Calculated properties

Calculations on an I-42d CuGaSe2 (101)/I-42d MgGeP2 (101) junction, fit 2 with r2SCAN+rVV10 yield a work of separation of 0.76 J/m², a shortest distance across of 2.19 Å and an interface dipole of 0.09 eV.
Calculations on tetragonal ordered Mg0.5Hg0.5Te (P-4m2) with r2SCAN+rVV10 yield a gap slope with pressure of 69.9 meV/GPa, a theoretical gap slope with log volume of -2.83 eV, a theoretical least direct gap slope with log volume of -2.83 eV and a hydrostatic bulk modulus of 40.5 GPa.
Calculations on orthorhombic Ga4AgPdTi2 (Amm2) with revTPSS yield a theoretical band gap of 0.00 eV.
With DFT (r2SCAN), we obtain for orthorhombic SnMg5Sc6 (Cmmm) an elastic constant (C11) of 122 GPa, an elastic constant (C12) of -3.8 GPa, an elastic constant (C13) of 50.0 GPa, an elastic constant (C22) of 123 GPa, an elastic constant (C23) of 47.2 GPa and an elastic constant (C33) of 74.0 GPa.
Calculations on Y6RhS4 (Cmcm) with DFT (r2SCAN) yield a magnetisation of 0.021 T and a spin polarisation at Fermi level of 1 %.
Calculations on orthorhombic BeHf (Cmcm) with DFT (r2SCAN) (remark: metallic, and in good metals electrons carry most of the heat) yield a bulk over shear modulus of 1.60, a longitudinal sound speed of 4.72 km/s, a transverse sound speed of 2.76 km/s, a mean sound speed of 3.06 km/s, a Debye temperature of 365 K and a minimum lattice thermal conductivity of 0.92 W/(m K).
Calculations on epsilon-ferric oxide with r2SCAN+U yield a gap slope with pressure of -5.8 meV/GPa, a theoretical gap slope with log volume of 1.08 eV, a theoretical least direct gap slope with log volume of 0.65 eV, a log moment slope with log volume of 0.12 and a hydrostatic bulk modulus of 185 GPa. In experiments on Fe2O3 (epsilon, orthorhombic, Pna21), the bulk modulus is 173 GPa (nanostructure, synchrotron powder XRD in diamond anvil cell).
With r2SCAN+rVV10, we obtain for the (001) surface of CaSb2F8 (C2/m) (ending in Sb over F) an outer atoms move out from slab middle (Sb) of -0.06 Å.
With DFT (r2SCAN), we obtain for orthorhombic Pa2CrCaO8 (Cmmm) a nearest neighbours (Cr–O) of 1.91 Å, a nearest neighbours (Pa–O) of 2.14 Å and a nearest neighbours (Ca–O) of 2.21 Å.
With DFT (r2SCAN), we obtain for cubic SnFeV6 (Pm-3) (remark: With all its spins parallel, the crystal lies 6.2 meV per spin above this order in r2SCAN, which is far less than in the model. So its spins don't follow the model, and none of these values can be relied on) a mean spins within spheres (V) of 0.50 μB and a mean spins within spheres (Fe) of 2.27 μB.
With r2SCAN+rVV10, we obtain for a P63/mmc Ti2GaC (0001)/Pm-3m LaB6 (111) junction a work of separation of 3.86 J/m², a shortest distance across of 2.40 Å and a contact potential of 0.835 eV.
Calculations on tetragonal Mn4W2GeSi (P4/mmm) with DFT (r2SCAN) yield a lattice constant a of 4.170 Å, a lattice constant c of 5.643 Å, a density of 11.65 g/cm³, a mean distance to the nearest neighbour of 2.508 Å and a mean distance from Mn to its 14 nearest neighbours of 2.684 Å.